Computed values

- wurtzite AlN (P63mc), Sb on Al's site, in the growth that favours it most: r2SCAN with HSE06 band edges E_form at the VBM (q = +2) -1.29 eV, E_form at the VBM (q = +1) 1.91 eV, E_form at the VBM (q = 0) 5.26 eV, E_form at the VBM (q = -1) 10.09 eV, E_form at the VBM (q = -2) 15.09 eV, E_form at the VBM (q = -3) 20.84 eV
- Y-Ru-Ni compound Y5Ru4Ni (No. 123), (110) face, film thickness 4.8 Å: HISS (remark: doubtful) density of states within about 0.2 eV of the Fermi energy 0.488 states/eV per atom
- Cs-K-In-Bi compound Cs2KInBi2 (No. 72): r2SCAN+rVV10 m_e* along c 0.11 m0, electron effective mass along the a axis 0.12 m0, electron effective mass along [010] 0.16 m0
- Ge4Se3S (No. 160), temperature: 300: r2SCAN+rVV10 lattice thermal conductivity κ_L in the c direction at 300 K from the phonon BTE with the r2SCAN functional 0.58 W/(m K)
- cesium gold copper arsenide (Cs4AuCuAs2) (No. 12), +1.5% [100] uniaxial strain, lateral dimensions fixed: DFT (PBEsol) (remark: doubtful) average ε_∞ 7.479, n_∞ (orientational average) 2.735
- Li2GeTe3 (No. 1): WC (remark: doubtful: it includes the strain energy of another functional's geometry) E − E(Imm2 ordering) -23.51 meV/atom
- Li-Pr-Sn compound LiPrSn (No. 186): DFT (r2SCAN) Re ε_r at 633 nm wavelength 1.4, imaginary part of the dielectric function at 633 nm 18
- Al0.8La0.2O1.5/4H-SiC: r2SCAN with hybrid band edges (remark: a learned potential made the glass; this method failed a lab check: barrier for electrons) CBO (Al0.8La0.2O1.5 relative to 4H-SiC) 1.075 eV
- Sc-Ru-Pt compound Sc3RuPt2 (No. 164): DFT (r2SCAN) wavelength of the reflectance dip 480 nm, reflectance at the dip 36 %
- barium niobium oxide (BaNb2O6) (No. 51): hybrid DFT (HSE06) theoretical direct gap E_g^dir 3.89 eV, bandgap calculated with spin–orbit coupling (SOC) 3.27 eV; vs measured: BaNb2O6 (C2221): band gap = 3.84 eV (powder, diffuse reflectance), band gap = 3.77 eV (powder, diffuse reflectance)
- lanthanum ruthenium boride (LaRu3B2) (No. 191): DFT (r2SCAN) max. phonon frequency 669 cm⁻¹, first moment of the normalized phonon density of states 253 cm⁻¹, Debye characteristic temperature from the first moment of the phonon spectrum 484 K, widest phononic band gap 43 cm⁻¹, zero-point energy (ZPE) 47.0 meV/atom, isochoric specific heat capacity (298 K) 0.277 J/g·K
- TaSe2 (Fmm2), +1% biaxial strain in the (010) plane: optB88-vdW V/N 23.6 Å3/atom; vs measured: unstrained TaSe2 (P63/mmc): volume = 21.58 Å³/atom (diffraction)
- Pd7SbTe2 (I4/mmm): DFT (r2SCAN) E_form -0.30 eV atom⁻¹
- yttrium scandium zirconium nitride (YScZr2N4) (No. 166): isotropic Eliashberg theory in PBEsol superconducting transition temperature from isotropic Eliashberg theory 1.2 K
- Pu3Br3Cl5 (No. 189): r2SCAN+rVV10 magnitude of the Pu spin magnetic moment with spin-orbit coupling 4.86 μB
- C4H12O14P2Zn (P-1): r2SCAN+rVV10 zinc electric field gradient (V_zz) -2.23 ×10²¹ V/m², Zn-site field-gradient asymmetry parameter 0.77, Zn quadrupolar coupling constant C_Q (absolute value) 6.59 MHz, Zn NQR frequency ν_NQR (highest line) 1.81 MHz, phosphorus electric field gradient (V_zz) -4.94 ×10²¹ V/m², P-site field-gradient asymmetry parameter 0.83